IrInSb in F-43m by DFT (r2SCAN) -> density 11.02 g/cm³, cohesive energy 4.30 eV/atom, states at Fermi level 0.44 per eV per atom
rock-salt ZnO in Fm-3m, at 3 GPa by WC -> computed band gap 0.94 eV [observed: ZnO (phase not stated) at ambient pressure: band gap = 3.35 eV (bulk literature value)]
HfCoGa5 in P4/mmm by DFT (r2SCAN) -> volume 15.7 Å³/atom
fluorite-type SrBr2 by r2SCAN+rVV10 -> formation energy -2.40 eV/atom [observed: SrBr2 (P4/n): formation enthalpy = -716 kJ/mol (298 K)]
ZnP4 in P41212 by DFT (r2SCAN) -> density 3.43 g/cm³, cohesive energy 3.15 eV/atom
KAuO2 in Cmcm by hybrid DFT (HSE06) -> computed band gap 3.23 eV
CuPt-type PtAg by MACE-MPA-0 (machine-learned potential) -> volume 16.4 Å³/atom
CsTlTe3 in Pmmn by r2SCAN+rVV10 -> magnetic moment 0.00 μB/atom
VOF in P21/m by r2SCAN+rVV10 -> density 4.79 g/cm³, cohesive energy 5.85 eV/atom [observed: VOF (rutile, P42/mnm): density = 4.46 g/cm³ (directly observed density)]
Sr3HfP3H in Pm-3m, temperature: 300 by PET-OMat, anharmonic (SCPH), on a structure that the potential relaxed and DFT didn't -> lowest static frequency in the superlattice at 300 K by SCPH in a learned potential -63 cm⁻¹, static frequency of the softest mode that doubles the cell at 300 K by SCPH in a learned potential -48 cm⁻¹, static frequency of the lowest optical mode at Γ, if it's polar, at 300 K by SCPH in a learned potential -63 cm⁻¹, anharmonicity σ at 300 K by SCPH in a learned potential 0.83
CH4SCl4 in P-1 by r2SCAN+D4 -> density 1.85 g/cm³, energy above competing phases 133 meV/atom
InSn2I4Cl in Fmm2, gap: HSE06, wavelength: 589, thickness: 500 by r2SCAN+rVV10 with independent particles and HSE06's gap, where absorption reaches 1 per μm (remark: by direct transitions alone, 0.42 eV above the indirect gap) -> photon energy at which absorption reaches 1 per μm 2.33 eV
Si4C3Ge in P-43m, N dopant on a C site (N_C), 1 in 12 by DFT (PBE) -> density of states within about 0.4 eV of the Fermi level 0.072 states/eV per atom
r-BN in R3m, sheet, 2 layers by rVV10 -> hole mass (harmonic mean over directions) 1.290 m_e
NbGa3 in I4/mmm, -1.5% biaxial strain in the (001) plane by DFT (PBE) -> density of states within about 0.2 eV of the Fermi level 0.170 states/eV per atom, mean Fermi velocity 3.541 10⁵ m/s, energy relative to the unstrained cell 7.328 meV/atom, mean in-plane stress, positive in tension -5.003 GPa
Ca2Au2Pb in P4/mbm by DFT (r2SCAN) -> bulk modulus 55 GPa
RbScTiO4 in P-1 by r2SCAN+rVV10 -> density 3.76 g/cm³, energy above competing phases 40 meV/atom, cohesive energy 6.30 eV/atom
Nb2CS MAX phase by DFT (PBEsol) -> resistivity from phonons at 300 K (in the basal plane) 21.67 μΩ cm, resistivity from phonons at 300 K (along c) 65.36 μΩ cm, electron-phonon coupling constant λ 0.641, electrons' mean free path at 300 K 4.696 nm
ZrTa2C3 in P-3m1 by DFT (PBEsol) -> resistivity times mean free path, ρλ (along c) 9.781 10⁻¹⁶ Ω m²
Sb in P4132 by DFT (PBE) -> volume 30.7 Å³/atom [observed: Sb (R-3m): volume = 29.99 Å³/atom (78 K, diffraction)]
MoCoAgCu in F-43m by DFT (PBE) -> density of states within about 0.2 eV of the Fermi level 1.038 states/eV per atom, mean Fermi velocity 1.933 10⁵ m/s, spin polarisation near the Fermi level -60.19 %, largest spin moment on one atom 0.800 μB
Sr6GaGe in Amm2 by DFT (r2SCAN) -> volume 42.1 Å³/atom
Lu3GaO6 in Cmc21 by DFT-LDA -> static dielectric constant 13.4
layered hexagonal MgMoN2, temperature: 300 by Boltzmann equation in PET-MAD, on a structure that the potential relaxed and DFT didn't -> share of the lattice thermal conductivity that is tunnelling between modes at 300 K by the Boltzmann equation in a learned potential 0.0 %, share of the heat-carrying phonons' scattering that is by four-phonon collisions at 300 K by the Boltzmann equation in a learned potential 3 %, free path beyond which half of the heat is carried at 300 K by the Boltzmann equation in a learned potential 61.7 nm